Computed values

r2SCAN+U predicts that K2LiVF6 (Fm-3m) has a μ_0M of 0.18 T.
r2SCAN+rVV10 predicts that triclinic TlBi₂Br₇ (P-1) has an EFG V_zz (Tl) of 2.78 ×10²¹ V/m² and an electric field gradient asymmetry η at the thallium nucleus of 0.81.
DFT (r2SCAN) predicts that the (110) orthorhombic NbAu surface (Cmme) (NbAu termination above NbAu) has a work function of 4.33 eV.
r2SCAN+rVV10 predicts that CsScGeS3 (P21/m) (at 300 K) has a cubic-to-harmonic force ratio in percent at classical thermal displacements of 20, a % of heat-carrying phonon scattering from 4ph processes of 8 and a percentage contribution of tunneling to thermal conductivity of 9.
r2SCAN+U gives Fe-1212 (Sr₂YCu₂FeO₇) (Ima2) a C44 of 68.8 GPa, a C55 of 50.9 GPa and a C66 of 53.0 GPa.
DFT (r2SCAN) predicts that monoclinic BiTeO₄F (C2/m) has a Te 5p electron count per atom (filled states) of 1.4, an occupied Te 5p band centre relative to the VBM of -4.50 eV, an O 2p electron count per atom (filled states) of 5.0, an occupied O 2p band centre relative to the VBM of -2.28 eV, a F 2p electron count per atom (filled states) of 5.6 and an occupied F 2p band centre relative to the VBM of -2.77 eV.
DFT (r2SCAN) gives Sr6Pd5 (Immm) a Pd 4d electron count per atom (filled states) of 9.7 and a centre of gravity of the occupied Pd 4d states with respect to the Fermi energy of -2.48 eV.
r2SCAN with HSE06 band edges predicts that interstitial Sr in Sr2Hf3O8 (C2/m) (remark: further charges may be stable) has an emission FWHM at 300 K for hole capture in charge state +1 of 0.72 eV.
DFT (r2SCAN) predicts that MnPtGa (P-6m2) has a Re(ε) at 633 nm of 2.1 and an imaginary part of the relative permittivity at 633 nm of 16.
AM05 gives monoclinic Ca₄SeS₅ (Cm) (remark: doubtful: it includes the strain energy of another functional's geometry) a formation energy from the elements of -1.50 eV atom⁻¹.
DFT (r2SCAN) gives orthorhombic CuZn₂O₃ (Imm2) a mean atomic volume of 10.1 Å3/atom.
r2SCAN with spin–orbit coupling gives Sr2VN3 (Cmce) an a-axis electrical conductivity per relaxation time σ/τ of the undoped material at 900 K of 0.00025 ×10¹⁸ per Ω m s, an intrinsic b-axis conductivity normalised by the relaxation time τ at 900 K of 3.2e-05 ×10¹⁸ per Ω m s and an intrinsic σ/τ along c at 900 K of 6.7e-05 ×10¹⁸ per Ω m s.
DFT (PBEsol) gives trigonal Ba₂CaTe₃ (P-3m1) a mean atomic volume of 38.0 Å3/atom.
r2SCAN with HSE06 band edges predicts that a Se monovacancy in orthorhombic Ag₃PSe₄ (Pmn2₁) (Wyckoff 2a (0, 0.06, 0.57), at the chemical potential limit that most favors the defect) (remark: further charges may be stable) has a defect formation energy at mid-gap of 1.15 eV.
DFT (r2SCAN) gives Hf2CuP (P21/m) a Hf 5d electron count per atom (filled states) of 3.2, a centre of gravity of the occupied Hf 5d states with respect to the Fermi energy of -2.33 eV, a Cu 3d electron count per atom (filled states) of 9.6, a centre of gravity of the occupied Cu 3d states with respect to the Fermi energy of -3.96 eV, a P 3p electron count per atom (filled states) of 3.8 and a centre of gravity of the occupied P 3p states with respect to the Fermi energy of -4.63 eV.
DFT (r2SCAN) predicts that monoclinic Sc₄GeSe₃ (P2/c) has an average DOS within approximately ±0.4 eV of the Fermi level of 0.426 states/eV per atom.
DFT (r2SCAN) predicts that tetragonal Ti₂TaPb (P4/mmm) has a R(450 nm) of 54 %, a R(550 nm) of 50 %, a R(633 nm) of 49 % and a R(650 nm) of 50 %.
r2SCAN+rVV10 predicts that amorphous Si₄₅As₂₅Se₃₀ (remark: a learned potential made the glass; this method failed its lab check; its conductivities tend to be low) has an Allen–Feldman thermal conductivity κ_AF at 300 K of 0.220 W m-1 K-1 and an α(300 K) of 0.155 mm²/s.
DFT (r2SCAN) predicts that cubic Cu₃B₇O₁₃Cl has a density of states effective mass for electrons of 31 m0, a N_c at 300 K of 4.3e+21 per cm³, an energy offset of the next same-spin conduction band of 0.00 eV, an effective hole mass of 2.5 m0, a hole DOS mass m_dh of 12 m0 and a valence band effective density of states N_v at 300 K of 1.1e+21 per cm³.
r2SCAN with HSE06 band edges gives Sb-site Ge in half-Heusler ScNiSb (under the most favorable growth conditions for the defect) a defect formation energy at mid-gap of 0.08 eV.
DFT (r2SCAN) gives the (10-10) hexagonal La₅Sn₃ surface (P6₃/mcm) (Sn termination above La) a displacement of surface tin atoms away from the middle of the slab of -0.10 Å.
r2SCAN shifted to the HSE06 gap predicts that orthorhombic LiMgIrO₄ (Imma) has a RI (long-wavelength limit) of 2.26, a high-frequency dielectric constant of 5.12, a n(589 nm) of 2.54, a long-wavelength Δn of 0.481, a birefringence at 589 nm of 0.748 and an E_onset (direct absorption, α = 1/μm) of 2.31 eV.
r2SCAN+rVV10 gives CsSnS3 (P-1) a vib. free energy (50 K) of 31 meV atom⁻¹, a vib. free energy (100 K) of 25 meV atom⁻¹, a vib. free energy (200 K) of 2 meV atom⁻¹, a vib. free energy (298 K) of -31 meV atom⁻¹, a vib. free energy (600 K) of -177 meV atom⁻¹ and a vib. free energy (1000 K) of -429 meV atom⁻¹.
LAK predicts that rhombohedral As₂S₂Se (R3m) (-0.5% equibiaxial strain in (0001)) (remark: doubtful) has a direction-averaged hole mass m_h (harmonic mean) of 2.093 m0.
DFT (r2SCAN) gives monoclinic Rb₂HAsO₄·6H₂O (Cc) an E_hull of 0.0 meV atom⁻¹, a cohesive energy (E_coh) of 3.68 eV atom⁻¹ and a mass density of 2.42 g/cc.
r2SCAN+rVV10 and r2SCAN gives Sr2Ca2SbAsO (I4mm) a dimensionless Fröhlich coupling strength for electrons of 0.975, a conduction-band polaron binding energy of 28 meV, an electron effective mass including polaronic renormalisation of 0.29 m0, a hole–LO-phonon Fröhlich coupling α_h of 1.42, a binding energy E_pol of a hole polaron of 41 meV and a hole effective mass including the polaron correction of 0.71 m0.
DFT (r2SCAN) gives trigonal Sc₉C₂Bi₃ (P-3m1) a DOS at the Fermi level (SOC included) of 0.72 per eV per atom.
DFT (r2SCAN) predicts that tetragonal BeGa₂S₄ (I-42m) has an EFG V_zz (Be) of -0.052 ×10²¹ V/m², an electric field gradient asymmetry η at the beryllium nucleus of 0.00, an absolute value of the nuclear quadrupole coupling constant of beryllium of 0.066 MHz, a highest Be NQR frequency of 0.033 MHz, an EFG V_zz (Ga) of 0.25 ×10²¹ V/m² and an electric field gradient asymmetry η at the gallium nucleus of 0.00.
SCAN predicts that tetragonal Na₂Ti₂Sb₂O (I4/mmm) has a mean atomic volume of 20.2 Å3/atom. Experiment gives it a volume of 20.40 Å³/atom (diffraction).
SG4 gives Ca2Au5Al2 (P4/mmm) (remark: doubtful) an average DOS within approximately ±0.2 eV of the Fermi level of 0.410 states/eV per atom.
DFT (r2SCAN) gives hexagonal BaAgZn (P-6m2) an EFG V_zz (Zn) of 5.63 ×10²¹ V/m², an electric field gradient asymmetry η at the zinc nucleus of 0.00, an absolute value of the nuclear quadrupole coupling constant of zinc of 16.6 MHz and a highest Zn NQR frequency of 4.99 MHz.
r2SCAN0 predicts that trigonal NaNdF₄ (P3) (remark: 4f levels left out) has a calculated bandgap energy of 10.98 eV.